DFT-r2SCAN predicts that Na3YCl6 (sodium yttrium chloride) in R-3, #148 has an ε_∞ of 2.56. r2SCAN+rVV10 gives Rb2SbCl5 in I4mm (remark: without LO-TO splitting) a top zone-centre optical mode of 354 1/cm. DFT-PBE gives BaNdV2O6 in Fm-3m, #225 a bulk modulus B of 174 GPa. DFT-PBE gives β-gallium nitride a mean atomic volume of 11.8 A^3/atom. In experiments on GaN (P63mc), the volume is 11.52 Å³/atom (diffraction). DFT-r2SCAN predicts that Zr2TcOs in Fm-3m has an unscreened plasma frequency ω_p from the r²SCAN functional of 6.48 eV, an electrical resistivity of a square nanowire 8 nm wide at 300 K (r2SCAN) of 17.0 μΩ-cm, an electrical resistivity due to phonon scattering at 77 K, calculated with Ziman's formula and the r2SCAN functional of 0.69 μΩ-cm, a r2SCAN relative temperature coefficient of the electron-phonon resistivity, d(ln ρ)/dT, at 300 K of 0.37 % per K, a Drude transport lifetime τ_tr at T = 300 K of 23.6 fs and a resistivity ratio of the least conductive to the most conductive direction at the r2SCAN level of 1. DFT-PBE predicts that rock-salt HfN in Fm-3m (at 6 GPa) has an electronic density of states near the Fermi level (within about 0.2 eV) of 0.298 states/eV per atom and a mean Fermi velocity ⟨v_F⟩ of 11.13 10⁵ m/s. RPBE gives the CoRh3P2(001) surface in P-4m2, #115 a RPBE ΔE_ads(*N) of -0.27 eV, a RPBE ΔE_ads(*O) of 0.52 eV and a nitrogen adsorption energy minus oxygen adsorption energy calculated with the RPBE functional of -0.80 eV. DFT-r2SCAN predicts that AgSn2SbTe4 in R-3m has a formation energy from the elements of -0.17 eV/atom. r2SCAN+U gives NiMnF4 in P21212 a calculated smallest direct gap of 3.82 eV. DFT-HSE06 predicts that Rb2CuC3 in R3m, #160 has a calculated band-gap energy of 3.86 eV. r2SCAN+rVV10 gives Li2TeO3 (lithium tellurite) in Cmc21, #36 a mean atomic volume of 12.9 A^3/atom. In the lab, Li2TeO3 (C2/m) shows a volume of 27.53 Å³/atom (diffraction). DFT-PBEsol gives alpha-KHF2 in I4/mcm (remark: without LO-TO splitting) a top zone-centre optical mode of 1786 1/cm. In experiments on it, the highest zone-centre phonon is 1450 cm⁻¹ (infrared absorption between 90 and 293 K). DFT-r2SCAN predicts that CsAc2CuSe3S in Cmcm, #63 has a mean atomic volume of 32.0 A^3/atom. DFT-r2SCAN gives wurtzite CdS in P63mc a mean atomic volume of 25.4 A^3/atom. Experiment gives it a volume of 25.12 Å³/atom (diffraction). DFT-r2SCAN gives CaNi3Zn2 in P6/mmm, #191 a mass per unit volume of 6.60 g/cm³, an energy relative to competing phases of -12 meV atom⁻¹, a cohesive energy per atom of 3.42 eV/atom and an electronic density of states at the Fermi level N(E_F) of 0.53 per eV per atom. PBEsol, for the best-conducting or the mean polarisation gives Y2C (diyttrium carbide) in R-3m, #166 (wavelength: 633, thickness: 10) an energy of the lowest-lying plasmon mode for the most conducting or the mean polarization of 8.21 eV. DFT-PBEsol gives CaCo3Ru3P4 in P-6m2, #187 a formation energy from the elements of -0.79 eV/atom. r2SCAN with independent particles and HSE06's gap, at long wavelengths gives GaGeP in Pmn21, #31 (gap: HSE06, wavelength: 589, thickness: 500) a long-wavelength refractive index (IPA) of 3.31 and an independent-particle birefringence Δn in the long-wavelength limit of 0.045. DFT-r2SCAN predicts that Be (beryllium) in P63/mmc, #194 (uniaxial strain ∥ [0001]: -1.2%) has a ρ(300 K) of 3.0 μΩ-cm. Experiment gives unstrained Be (hexagonal, P63/mmc) a resistivity of 4 μΩ cm. DFT-r2SCAN predicts that Zr3Mo3SiP2 in P-62m, #189 has a r.m.s. velocity on the Fermi surface of 2.75 10⁵ m/s and an anisotropy ratio of the plasma frequency (max/min) of 1.64. DFT-r2SCAN gives Li3CuSbO5 in P-1, #2 a mass per unit volume of 4.97 g/cm³, an energy relative to competing phases of 42 meV atom⁻¹ and a cohesive energy per atom of 4.27 eV/atom. r2SCAN+rVV10 gives HgInGaS4 in I-4, #82 a magnetic moment per atom of 0.00 μ_B/atom. DFT-r2SCAN predicts that LiScRhBi in F-43m, #216 has a magnetic moment per atom of 0.00 μ_B/atom. DFT-r2SCAN predicts that Y2Ni11Be6 in R-3m has a mean atomic volume of 11.3 A^3/atom.